DFT results

Calculations on Sn₈Ir₄Mo₃ (space group P3̄m1) with r²SCAN yield a red-green coordinate a* minus yellow-blue coordinate b* of 1.
With r²SCAN, we obtain for NiZnF₄ (space group P2₁/c) an average volume per atom of 10 Å3/atom.
In experiments on CeB4 (tetragonal, P4/mbm), the density is 5.74 g/cm³ (pycnometry). Calculations on CeB₄ (cerium tetraboride) (space group P4/mbm) (spin-unpolarized) with r²SCAN yield a mass density of 5.80 g/cm3, a cohesion energy of 6.41 eV atom⁻¹ and a total DOS at the Fermi energy of 0.575 per eV per atom.
Calculations on Al₂InAs₃ (space group P3m1) with GGA-PBEsol (remark: without LO-TO splitting) yield a highest-frequency Γ mode without LO–TO splitting of 363 cm-1.
With GGA-PBEsol, we obtain for IrO2 (space group P42/mnm) a c-axis resistivity–mean free path product of 15.24 10⁻¹⁶ Ω m².
With r²SCAN, we obtain for Nb₂BiTbO₈ (space group C2) a maximum electromechanical coupling coefficient k_t² of 0.6 %, a maximum longitudinal piezoelectric coefficient d33 of 6.8 pC/N, a maximum longitudinal piezoelectric stress coefficient of 0.59 C/m2, a maximum effective transverse piezoelectric coefficient e31,f of 1.15 C/m2, a maximum longitudinal piezoelectric voltage coefficient of 26.4 mV m/N and a highest thin-film figure of merit for energy harvesting (e31,f²/ε) of 5.8 GPa.
Calculations on a Se-on-Br substitution (3-fold site) in CdY₂P₂Br₂ (space group R3m) (12.5% Se substitution) with GGA-PBEsol (remark: doubtful: the moment doesn't fit the electron count, so bands are partly filled on this k-mesh) yield a calculated maximum gap around the Fermi energy of 0.226 eV and a calculated energy of the lowest unoccupied state relative to the highest occupied state of 0.000 eV.
Calculations on CdBiSbO₆ (space group P312) with r²SCAN+rVV10 yield a mass density of 7.48 g/cm3, an energy relative to the most stable decomposition products of 75 meV/atom and a cohesion energy of 3.95 eV atom⁻¹.
Calculations on B₃Sb₂As (space group Imm2) with PBE0@PBE yield a calculated bandgap energy of 1.9 eV.
With HSE, we obtain for CaBaTe₂S₆ (space group R3) a calculated lowest direct bandgap of 2.02 eV and a calculated energy gap including spin-orbit interaction of 1.80 eV.
Calculations on Bi2Sn2Te5 (space group P-3m1) with r²SCAN+rVV10 yield a heat of formation of -0.3 eV atom⁻¹.
With GGA-PBEsol, we obtain for ordered Ge₀.₅Si₀.₅C (space group P4̄m2) a softest optical mode frequency at q = 0 (negative if unstable) of 279.6 cm-1, an orientation-averaged phonon thermal conductivity at 300 K of 225.8 W/mK, a κL perpendicular to c at 300 K of 245.5 W/mK, a κph ∥ c at 300 K of 186.6 W/mK and a mean phonon thermal conductivity κph at 300 K, excluding phonon-isotope scattering of 358.0 W/mK.
Calculations on Na2Ge3P3 (space group C2/m) with r²SCAN+rVV10 yield a lowest optical phonon frequency ω_opt(Γ) of 49 cm-1 and a highest Γ-point phonon frequency including LO–TO splitting of 394 cm-1.
In the lab, LaS (Fm-3m) shows a = 5.852 Å (fcc) and a density of 5.61 g/cm³ (x-ray). With GGA-PBEsol, we obtain for B1 lanthanum monosulphide a length of lattice vector a of 5.806 Å, a mass density of 5.803 g/cm3, an avg. NN distance rNN of 2.903 Å, a shortest S–X distance (X in the first shell) of 2.903 Å and a first-shell S bond distance (max.) of 2.903 Å.
Measurements on Nb3Sb (A15, Pm-3n) at ambient pressure find a = 5.26 Å. Measurements on Nb3Sb (β-W, Pm-3n) at ambient pressure find a density of 9.126 g/cm³. With GGA-PBEsol, we obtain for Cr3Si-type Nb₃Sb (at 9 GPa) a length of lattice vector a of 5.161 Å, a mass density of 9.676 g/cm3, an avg. NN distance rNN of 2.657 Å, a shortest Nb–X distance (X in the first shell) of 2.580 Å, a first-shell Nb bond distance (max.) of 3.160 Å and a volumetric change of -4.284 %.
With r²SCAN, we obtain for Pb₃O₄ (lead tetroxide) (space group P4₂/mbc) a net magnetic moment μ of 0.0 μB/atom.
Experiment gives LiGaO2 (Pna21) a volume of 10.75 Å³/atom (diffraction). With WC, we obtain for LiGaO₂ (lithium gallium oxide) (space group I4₁/amd) an average volume per atom of 9 Å3/atom.
Calculations on CsCl-type CaHg (space group Pm-3m) with GGA-PBEsol yield a resistivity ρ at 300 K of 11 uOhm cm.
With DFT-LDA, we obtain for AlInSb2 (space group P-4m2) a directionally averaged hole effective mass (harmonic mean) of 0.085 mₑ and an E_mix (ref. AlSb and InSb, both F4̄3m) of 7.158 meV/atom.
Experiment gives Ba2UO2(PO4)2 (C2/m) a volume of 15.35 Å³/atom (293 K, diffraction). With r²SCAN, we obtain for Ba2UO2(PO4)2 (space group C2/m) an average volume per atom of 16 Å3/atom.
With r²SCAN, we obtain for Ir₂VTi₂B₂ (space group Cmmm) a maximum on-site magnetic moment of 1.04 μ_B, a saturation magnetization of 0.00 T, a modulus of the electron spin polarization P(EF) of 0.0 % and a lowest energy among non-FM spin configurations, referenced to FM of -15 meV per magnetic atom.
With MACE-MPA-0+D3(BJ) (machine-learned potential), we obtain for a sheet of WMoSSe3 (space group Cm) (2 layers) a cleavage energy of 0.5 J m-2.
Experiment gives BN (P-6m2) an optical gap of 6.04 eV (deep-UV cryogenic micro-photoluminescence of the exciton). Calculations on BN (boron nitride) (space group P6̄m2) (initial symmetry P6̄m2) with GW (G0W0 from PBEsol) yield a calculated bandgap energy of 6.0 eV.
Calculations on V₃LiO₆ (space group Pnnm) with r²SCAN yield a net magnetic moment μ of 0.4 μB/atom.